Calculated properties

When Ti9Se2 (010) (Pbam)/Ru (10-10) (P6_3/mmc) is calculated with r²SCAN+rVV10, the W_sep is 3.85 J m-2, the shortest film–substrate distance is 2.29 angstrom and the work function difference (film minus the substrate) is -0.865 eV.
We ran DFT-r2SCAN on K3NpO4(OH)2·2H2O [P2_1/c, No. 14] and found that its mean on-site interatomic force constant (IFC) for K is 42 N/m, its mean on-site interatomic force constant (IFC) for Np is 895 N/m, its mean on-site interatomic force constant (IFC) for O is 299 N/m and its mean on-site interatomic force constant (IFC) for H is 245 N/m.
We ran evGW0 on Pb2Nb2O15Se4 [C2/c, No. 15] (on the r2SCAN structure) and found that its computed lowest direct bandgap is 4.96 eV.
We ran DFT-HSE06 on Cu4LiNb [F-43m, No. 216] and found that its ΔE_f is 0.2 eV/atom.
When BiSb2Se5 [P6_3/mmc, No. 194] is calculated with r²SCAN+rVV10, the net spin moment is 0.0 μB per atom.
When Rh2Mg4GeSi [P-6m2, No. 187] is calculated with DFT-r2SCAN, the ΔE_f is -0.5 eV/atom.
We ran DFT-HSE06 on ThKF5 [C2/c, No. 15] and found that its computed band gap E_g is 9.2 eV.
We ran GW (G₀W₀@r²SCAN) on BaSbSe2F [P-1] and found that its computed lowest direct bandgap is 2.58 eV, its quasiparticle renormalization factor Z at the VBM is 0.76, its quasi-particle pole strength at the conduction band bottom is 0.79, its bandgap calculated with spin–orbit coupling (SOC) is 2.27 eV and its computed direct band gap with SOC is 2.48 eV.
When the 193Ir Mössbauer spectrum of AlIn2Ir2NiTi3 [Amm2, No. 38] is calculated with DFT-r2SCAN, the isomeric shift of iridium referred to Ir metal is 1.13 mm/s.
When Al2InPt8 [C2/m, No. 12] is calculated with DFT-r2SCAN, the N(E_F) with SOC is 0.57 per eV per atom.
When vanadium replacing Al in AlK3As2 [P-1, No. 2] (site 2i at 0.17 0.11 0.51, in the growth that favours it most) is calculated with r²SCAN+rVV10 with HSE06 band edges, the formation energy E_f of the defect with charge +2 for a Fermi level at the top of the valence band is -0.78 eV, the formation energy E_f of the defect with charge +1 for a Fermi level at the top of the valence band is -0.44 eV, the formation energy E_f of the defect with charge 0 for a Fermi level at the top of the valence band is 0.45 eV, the formation energy E_f of the defect with charge -1 for a Fermi level at the top of the valence band is 2.14 eV and the formation energy E_f of the defect with charge -2 for a Fermi level at the top of the valence band is 3.41 eV.
We ran r²SCAN+rVV10 on the SrO-terminated SrTiO3 (001) (cubic perovskite structure)–Nb (110) interface (remark: this method failed a lab check: a work of adhesion's change between two substrates) and found that its W_sep is 1.25 J m-2, its interfacial work of adhesion (bounded above by 2γ of the metal) is 1.25 J m-2 and its Young contact angle θ_Y is 120 degrees.
When cubic perovskite CaCsF3 is calculated with DFT-r2SCAN, the computed band gap E_g is 8.1 eV.
We ran DFT-r2SCAN on GaNa2KO3 [Pnma, No. 62] and found that its modulus of elasticity in shear is 37.4 GPa, its E is 93.7 GPa, its Poisson's ratio σ is 0.25, its theoretical density is 3.34 g/cc, its bulk modulus B is 62.5 GPa and its universal anisotropic index is 0.07.
We ran r²SCAN with HSE06 band edges on Li replacing Sr (Li_Sr) in Ca4SrO5 [C2/m, No. 12] (in the growth that favours it most) (remark: further charges may be stable) and found that its formation energy E_f of the defect with charge +1 for a Fermi level at the top of the valence band is 1.88 eV, its formation energy E_f of the defect with charge 0 for a Fermi level at the top of the valence band is 1.53 eV and its formation energy E_f of the defect with charge -1 for a Fermi level at the top of the valence band is 2.44 eV.
When Mo3SCl7 [P3m1, No. 156] is calculated with r²SCAN+U+rVV10, the ⟨V_Bader⟩(Mo) is 14.2 Å^3, the ⟨V_Bader⟩(S) is 26.2 Å^3 and the ⟨V_Bader⟩(Cl) is 27.4 Å^3.
When electrons in CuNb3O8 [P21/c] is calculated with r²SCAN + SOC (remark: The undoped crystal's own electrons and holes change the coefficient by 10 μV/K or more up to 10¹⁸ per cm³ at 600 K and up to 10²⁰ at 900 K, and the second set's often at heavier doping and lower temperature too. Those values hang on the gap, and on giving electrons and holes the same relaxation time. r2SCAN usually makes a gap too narrow. HSE06 gives these bands a gap of 1.76 eV; The electrons are so heavy that they may hop rather than move in bands, which the calculation assumes), the peak relaxation-time-normalized power factor at 300 K is 5.9 ×10¹⁰ W/(m K² s), the peak relaxation-time-normalized power factor at 600 K is 9.2 ×10¹⁰ W/(m K² s) and the peak relaxation-time-normalized power factor at 900 K is 9.3 ×10¹⁰ W/(m K² s).
We ran DFT-HSE06 on Se2O2F2 [C2, No. 5] and found that its computed single-layer band gap is 2.81 eV.
We ran r²SCAN+rVV10 on Mo2N (100) (I4_1/amd)/B6O (10-11) (R-3m) and found that its shortest film–substrate distance is 1.52 angstrom and its interface dipole barrier is -1.56 eV.
When B1 CaTe is calculated with DFT-HSE06, the computed lowest direct bandgap is 3.53 eV.
When C13H16FN5O2S2 [P-1, No. 2] is calculated with r²SCAN+rVV10, the number of 2p electrons per carbon atom in filled states is 2.8, the centre of gravity of the occupied C 2p states with respect to the top of the valence band is -5.19 eV, the number of 1s electrons per hydrogen atom in filled states is 0.7, the centre of gravity of the occupied H 1s states with respect to the top of the valence band is -5.66 eV, the number of 2p electrons per oxygen atom in filled states is 4.8 and the centre of gravity of the occupied O 2p states with respect to the top of the valence band is -3.58 eV.
We ran r²SCAN+U on PdNiSrO4 [Imma, No. 74] and found that its saturation magnetization is 0.26 T.
Experimentally, CBrN (Pmmn) at ambient pressure has a highest zone-centre phonon of 2190 cm⁻¹ (polycrystal, 78 K, Raman). We ran HSE06+D3 on CBrN [Pmmn, No. 59] (at 4 GPa) (remark: without LO-TO splitting) and found that its maximum zone-center phonon frequency (no LO-TO splitting) is 2344 cm⁻¹.
When NiIrGe2(110) surface [Pmc2_1, No. 26] (9.1 Å film) is calculated with DFT-r2SCAN, the vacuum work function is 4.6 eV.